Computed values

Q: What does r2SCAN give for rhombohedral intermetallic Ca2Pd3Sn in R-3m, rhombohedral?
A: The V/N is 20.3 A^3/atom.

Task: estimate the vdW-DF2 result for orthorhombic Pb3Si2C3 in Fmm2, orthorhombic.
Answer: V/N 22.9 A^3/atom

Q: What does r2SCAN give for monoclinic zirconium cobalt germanide (Zr2CoGe2) in C2/m, monoclinic?
A: The V/N is 16.9 A^3/atom.

Q: What does PET-OMat-S (machine-learned potential) give for cubic intermetallic ScNbRh4 in F-43m, cubic?
A: The V/N is 16.1 A^3/atom.

Task: estimate the r2SCAN result for YRhPtSi2 in P4/nmm.
Answer: V/N 16.7 A^3/atom

Task: estimate the PBEsol result for Hf2PdN in Cmcm (+3% uniaxial strain along [100]).
Answer: V/N 14.8 A^3/atom

Q: What does LDA give for TaNb2Cr2Mo in Cmmm (-1.2% biaxial strain in the (010) plane)?
A: The V/N is 14.6 A^3/atom.

Q: What does PET-OMat-S (machine-learned potential) give for orthorhombic titanium molybdenum platinum silicide (TiMoPtSi3) in Amm2, orthorhombic?
A: The V/N is 14.7 A^3/atom.

Q: What does r2SCAN+U give for tetragonal thallium tungsten oxide (TlWO3) in I4_1/a, tetragonal?
A: The V/N is 14.8 A^3/atom.

Q: What does r2SCAN give for Al3O3(PO4) in R3m?
A: The V/N is 10.1 A^3/atom.

Q: What does r2SCAN give for orthorhombic MgAg2SnTe3Se in Amm2, orthorhombic (Cm order with 42% unlike pairs)?
A: The V/N is 31.9 A^3/atom.

Q: What does PET-MAD-S 1.6 (machine-learned potential) give for monoclinic InAl2GaAs2Sb2 in Cm, monoclinic?
A: The V/N is 27.3 A^3/atom.

Q: What does HSE06+D3 give for monoclinic SnGeS2Se2 in Cm, monoclinic?
A: The V/N is 23.3 A^3/atom.

Task: estimate the r2SCAN+rVV10 result for monoclinic cadmium indium chloride (Cd3In2Cl8) in C2/m, monoclinic.
Answer: V/N 29.1 A^3/atom

Q: What does r2SCAN give for Ba6Sr2Au in Fm-3m?
A: The V/N is 59.9 A^3/atom.

Q: What does r2SCAN give for AgGa2Si2AsP4 in P21?
A: The V/N is 20.2 A^3/atom.

Q: What does r2SCAN give for cubic rubidium yttrium neptunium oxide (Rb4YNp3O12) in Im-3m, cubic?
A: The V/N is 15.9 A^3/atom.

Task: estimate the r2SCAN result for cubic sodium barium copper hydride (NaBa2CuH6) in Fm-3m, cubic.
Answer: V/N 13.4 A^3/atom

Task: estimate the mBEEF result for orthorhombic Mo2AsP in Pmc2_1, orthorhombic.
Answer: V/N 15.0 A^3/atom

Q: What does r2SCAN+rVV10 give for monoclinic C18H6Br2N2O2 in P2_1/c, monoclinic?
A: The V/N is 11.5 A^3/atom.

Q: What does r2SCAN0 give for cubic lithium platinum boride (Li2Pt3B) in P4_332, cubic?
A: The V/N is 12.8 A^3/atom.
When it is measured, the volume is 12.84 Å³/atom (diffraction).

Task: estimate the r2SCAN result for monoclinic strontium yttrium niobium oxide (Sr2YNbO6) in C2/m, monoclinic.
Answer: V/N 14.1 A^3/atom
Experimentally, Sr2YNbO6 (P21/c) has a volume of 14.05 Å³/atom (293 K, diffraction).

Q: What does r2SCAN+rVV10 give for monoclinic strontium gold gallium phosphide (Sr2AuGaP) in P2_1/m, monoclinic?
A: The V/N is 26.7 A^3/atom.

Q: What does SevenNet-l3i5 (machine-learned potential) give for MgIn2ZnF6 in Fm-3m?
A: The V/N is 14.5 A^3/atom.